| Crystal | Space group | System | Theory | Remark | Result | experiment |
|---|---|---|---|---|---|---|
| ordered Si₀.₅Ge₀.₅ | Pmma, no. 51 | - | LDA | - | volume 21.2 Å3/atom | - |
| Cd₂La₂Sb₂N | I4/mmm, no. 139 | on the lattice of Mg2La2Sb2N | HSE06 | - | density of states N(E) averaged over approximately EF ± 0.2 eV 0.323 states/eV per atom | - |
| CoZrO4 | P2/c | neutral O vacancy | r2SCAN | - | change in total cell magnetization due to one vacancy 2 Bohr magnetons | - |
| Ti₅Ru | Cmmm, no. 65 | - | HSE06 | - | enthalpy of formation -0.31 eV atom⁻¹ | - |
| tetradymite-type Sb₂SeTe₂ | - | +6.75% shear strain between [1-100] and [0001] | PET-OMAD-S+D3(BJ) (machine-learned potential) | without LO-TO splitting | ω_max(Γ) 177 1/cm | unstrained Sb2SeTe2 (rhombohedral tetradymite-type, R-3m): highest zone-centre phonon 168 cm⁻¹ (300 K, polarised micro-Raman) |
| Ti₂TaB | Cmcm, no. 63 | - | r2SCAN | - | number of 3d electrons per titanium atom in filled states 2.8; band center ε_3d − EF of occupied Ti states -1.55 eV; number of 5d electrons per tantalum atom in filled states 4.0; band center ε_5d − EF of occupied Ta states -1.82 eV; number of 2p electrons per boron atom in filled states 2.8; band center ε_2p − EF of occupied B states -2.55 eV | - |
| BaSnO3/BaHf0.25Ti0.75O3 on BaSnO3(001) | - | - | a dielectric-dependent hybrid + spin-orbit coupling | this method failed a lab check: barrier for electrons | electron barrier from BaSnO₃ into BaHf₀.₂₅Ti₀.₇₅O₃ 0.924 eV | - |
| ordered Cd₀.₇₅Zn₀.₂₅O | P4̄3m, no. 215 | -0.5% biaxial strain in the (110) plane | MACE-MPA-0+D3(BJ) (machine-learned potential) | - | lowest zone-centre optic mode frequency (negative when imaginary) 67.50 1/cm | - |
| MoCr₄Al | F4̄3m, no. 216 | - | r2SCAN | - | volume 12.7 Å3/atom | - |
| DyScTe | P4/nmm, no. 129 | - | r2SCAN | - | enthalpy of formation -1.01 eV atom⁻¹ | - |
| potassium antimony hexafluoride (KSbF₆) | Ia3̄, no. 206 | - | r2SCAN | - | average atomic basin volume of potassium from Bader analysis 20.8 Å³; average atomic basin volume of antimony from Bader analysis 8.1 Å³; average atomic basin volume of fluorine from Bader analysis 16.6 Å³ | - |
| C₂H₁₂Al₂N₂ | P2₁/c, no. 14 | - | rVV10 | - | enthalpy of formation -0.18 eV atom⁻¹ | - |
| Ga2Ti2O7 | P21/c | neutral Ga-on-Ti antisite, 44-atom cell, from the pure elements | r2SCAN | doubtful: it includes the strain energy of another functional's geometry | energy of formation 5.99 eV | - |
| Bi₃Te₄ | R3̄m, no. 166 | (101̄1) slab, terminated by Te over Bi, Te and Bi | r2SCAN+rVV10 | - | outward displacement of the outermost Te atoms relative to the slab centre -0.53 Å | - |
| KNaC₂N₂ | C2/c, no. 15 | - | r2SCAN | - | density ρ 1.668 g cm⁻³; mean NN distance 1.686 Å; cell length a 8.307 Å; b-axis lattice constant 9.234 Å; unit-cell parameter c 7.220 Å; lattice parameter β (conventional cell) 124.8 degrees | - |
| MnSbSe₂Br | Pnma, no. 62 | - | r2SCAN+rVV10 shifted to the HSE06 gap | - | RI (long-wavelength limit) 3.04; high-frequency dielectric constant ε∞ 9.27; 589 nm refractive index 3.56; optical anisotropy Δn in the long-wavelength limit 0.344; birefringence value (Δn) at λ = 589 nm 0.593; energy at which direct absorption first reaches 1 per micrometre 2.36 eV | - |
| BaCuV₂O₇ | Pnma, no. 62 | - | r2SCAN | - | elastic tensor component C44 55.6 GPa; elastic tensor component C55 19.4 GPa; elastic tensor component C66 16.4 GPa | - |
| CsMnZrF₇ | Cmcm, no. 63 | - | r2SCAN+U shifted to the HSE06 gap | - | RI (long-wavelength limit) 1.53; high-frequency dielectric constant ε∞ 2.34; 589 nm refractive index 1.54; optical anisotropy Δn in the long-wavelength limit 0.010; birefringence value (Δn) at λ = 589 nm 0.010; νd 75 | - |
| cesium tetraazidopalladate(II) (Cs₂Pd(N₃)₄) | P2₁/c, no. 14 | N monovacancy, site 4e at 0.16 0.68 0.63 | HSE06 | - | transition level ε(+1/0) measured from the VBM 1.64 eV; transition level ε(+1/0) measured down from the CBM 1.36 eV | - |
| Sn(110) grown on Pd₄S(110), coincidence cell 3 | - | - | r2SCAN+rVV10 | - | work of separation W_sep 3.35 J/m^2; shortest interfacial contact distance 2.57 Å; contact potential -0.486 eV | - |
| RuSb₂(110) grown on RbHoSe₂(101̄4) | - | - | r2SCAN+rVV10 | - | work of separation W_sep 0.48 J/m^2; shortest interfacial contact distance 2.75 Å; interface dipole 1.11 eV | - |
| HfPd₂Zn | Fm3̄m, no. 225 | - | r2SCAN | - | plasma energy ħω_p 5.73 eV; Fermi velocity vF (rms) 6.36 ×10⁵ m/s; ρ0λ product 9.80 ×10⁻¹⁶ Ω m² | - |
| Ca₂CuIn₃ | Cm, no. 8 | - | r2SCAN | - | r2SCAN resistivity of a square wire of width 8 nm at 300 K, including any spin-orbit correction 41.0 μΩ-cm; r2SCAN Drude scattering time τ of electrons at 300 K, including any SOC correction 10.8 fs; ρph(77 K) from Ziman's formula (r2SCAN, with any SOC correction) 5.68 μΩ-cm; r2SCAN plasma energy including any spin-orbit correction 4.00 eV; temperature coefficient of the phonon-limited resistivity at 300 K (r2SCAN, with any spin-orbit correction) 0.347 % per K; resistivity along the most resistive direction divided by that along the least resistive (r²SCAN, any spin-orbit correction included) 1.72 | - |
| Pb₂HgNpO₈ | Cmmm, no. 65 | - | HSE06 | - | theoretical band gap Eg 1.63 eV | - |